Computed values

Within HSE06, the Al$_{5}$Ag$_{4}$(100) surface [I4/mmm] (film thickness 17.1 Å) is found to have a theoretical band gap E$_{g}$ of 0.00 eV. Ge3Si3C2 [Pmm2] was studied in LDA, where its theoretical band gap E$_{g}$ equals 0.00 eV. Within r²SCAN, Bi$_{2}$Al$_{3}$AgTe$_{2}$ [P$\bar{4}$m2] is found to have a theoretical band gap E$_{g}$ of 0.46 eV. NpAc$_{2}$LaO$_{8}$ [P2/m] was studied in HSE06, where its theoretical band gap E$_{g}$ equals 2.12 eV. Within r²SCAN+rVV10, M-antimony(III) oxyfluoride is found to have a theoretical band gap E$_{g}$ of 3.63 eV. Within HSE06, SnZn$_{2}$Sb$_{2}$ [I4cm] is found to have a theoretical band gap E$_{g}$ of 0.00 eV. Within HSE06, SnPd$_{7}$Si$_{2}$ [I4/mmm] is found to have a theoretical band gap E$_{g}$ of 0.00 eV. LuO$_{4}$N [Aem2] was studied in r²SCAN+rVV10, where its theoretical band gap E$_{g}$ equals 3.14 eV. Within an optimally tuned hybrid with spin-orbit coupling, InGeTe3 [P-31m] is found to have a theoretical band gap E$_{g}$ of 0.89 eV. Within HSE06, Au$_{4}$Ge [P4/nbm] is found to have a theoretical band gap E$_{g}$ of 0.00 eV. Within r²SCAN, CdCu$_{2}$Zr [Fm$\bar{3}$m] is found to have a theoretical band gap E$_{g}$ of 0.00 eV. MnPd6Cu2 [C2/m] was studied in r²SCAN, where its theoretical band gap E$_{g}$ equals 0.00 eV. LiP$_{4}$N$_{7}$ [C2/c] was studied in HSE06, where its theoretical band gap E$_{g}$ equals 5.22 eV. Within r²SCAN, ZnAg$_{6}$Sr$_{2}$ [P$\bar{3}$m1] is found to have a theoretical band gap E$_{g}$ of 0.00 eV. high-temperature germanium(IV) sulfide (r2SCAN+rVV10 optimized structure) was studied in TASK, where its theoretical band gap E$_{g}$ equals 3.33 eV. Measurements on GeS2 (amorphous) find an optical gap of 3.15 eV. Within r²SCAN, AlSi$_{2}$C$_{2}$N [Pmn2$_{1}$] is found to have a theoretical band gap E$_{g}$ of 1.85 eV. Within HSE06, CuYTe$_{2}$ [P2/m] is found to have a theoretical band gap E$_{g}$ of 0.69 eV. As measured, CuYTe2 (low-temperature trigonal, P-3m1) has a band gap of 0.6 eV (ceramic). Rb2Al(IO3)6 [R-3] was studied in r²SCAN, where its theoretical band gap E$_{g}$ equals 0.00 eV. ZnCu$_{4}$NiMg$_{2}$ [P4/mmm] was studied in r²SCAN, where its theoretical band gap E$_{g}$ equals 0.00 eV. In2AlGaB2As6 [P1] (on the lattice of In2AlGaB2P6) was studied in PBEsol (remark: doubtful: the gap is so narrow that the bands may be crossed or inverted), where its theoretical band gap E$_{g}$ equals 0.10 eV. Zn$_{4}$AuCuPt$_{2}$La$_{2}$ [P$\bar{4}$m2] (uniaxially strained by +1.5% along [110]) was studied in r²SCAN, where its theoretical band gap E$_{g}$ equals 0.00 eV. Within HSE06, TaSc$_{2}$Ba$_{3}$O$_{9}$ [P$\bar{3}$m1] is found to have a theoretical band gap E$_{g}$ of 0.00 eV. Within HSE06, MoAg$_{6}$SiO$_{8}$ [I4$_{1}$/amd] is found to have a theoretical band gap E$_{g}$ of 0.70 eV. Within HSE06, Sc$_{3}$TeSe [P2$_{1}$/m] is found to have a theoretical band gap E$_{g}$ of 0.00 eV. Within HSE06, ordered Mg$_{0.5}$Hg$_{0.5}$S [Cm] is found to have a theoretical band gap E$_{g}$ of 2.50 eV. Al$_{2}$In$_{5}$P$_{4}$As$_{3}$ [R3m] (biaxial ε$_{∥}$ = +2.4%, (0001) plane) was studied in BLYP, where its theoretical band gap E$_{g}$ equals 0.35 eV. BiCa$_{3}$Ba$_{3}$Sb$_{2}$H$_{3}$ [R32] was studied in HSE06, where its theoretical band gap E$_{g}$ equals 1.38 eV. Within HSE06, MoZrHf$_{2}$N$_{2}$ [Amm2] is found to have a theoretical band gap E$_{g}$ of 0.00 eV. Within HSE06, Cd$_{2}$KCs$_{2}$Br$_{7}$ [I4/mmm] is found to have a theoretical band gap E$_{g}$ of 2.70 eV. Within B3LYP, MnPS3 [C2/m] (on the r2SCAN+rVV10 structure) is found to have a theoretical band gap E$_{g}$ of 3.19 eV. When MnPS3 (C2/m) is measured, the optical gap is 2.94 eV (with localised transitions between d levels at lower energies, at 5 K). Fr2Mo2O7 [P-1] was studied in HSE06, where its theoretical band gap E$_{g}$ equals 5.60 eV. ZnHgCd$_{2}$S$_{4}$ [R3m] (uniaxially strained by +3% along [1$\bar{1}$00]) was studied in DSH+SOC, where its theoretical band gap E$_{g}$ equals 1.86 eV.